Computed values

ordered Mg2Sn0.5Ge0.5 (P4/mmm) by DFT (PBEsol) -> mean linear thermal expansion coefficient at 300 K 16.09 10⁻⁶/K, mean Grüneisen parameter at 300 K 1.417, heat capacity at constant pressure at 300 K 71.52 J/(mol K), entropy at 298.15 K 96.90 J/(mol K)
cubic strontium fluoride (SrF2) (Fm-3m) by DFT (PBEsol) -> mean linear thermal expansion coefficient at 300 K 17.68 10⁻⁶/K, mean Grüneisen parameter at 300 K 1.665, heat capacity at constant pressure at 300 K 69.75 J/(mol K), entropy at 298.15 K 81.90 J/(mol K); vs experiment: linear thermal expansion coefficient = 17.6 10⁻⁶/K, Grüneisen parameter = 1.65 (high-temperature value, thermal expansion), heat capacity = 69.9 J/(mol K) (295 K), standard entropy = 82.1 J/(mol K) (298 K)
Mg4Ag4Sb3As (P-43m) by DFT (PBEsol) -> mean linear thermal expansion coefficient at 300 K 16.82 10⁻⁶/K, mean Grüneisen parameter at 300 K 1.912, heat capacity at constant pressure at 300 K 297.1 J/(mol K), entropy at 298.15 K 472.8 J/(mol K)
rock-salt sodium bromide (NaBr) by DFT-LDA -> mean linear thermal expansion coefficient at 300 K 33.54 10⁻⁶/K, mean Grüneisen parameter at 300 K 1.650, heat capacity at constant pressure at 300 K 50.72 J/(mol K), entropy at 298.15 K 81.94 J/(mol K); vs experiment: linear thermal expansion coefficient = 43 10⁻⁶/K (NaCl type), Grüneisen parameter = 1.56 (298.15 K, thermodynamic), heat capacity = 51.92 J/(mol K) (cubic, single crystal), standard entropy = 87 J/(mol K) (cubic, 298 K)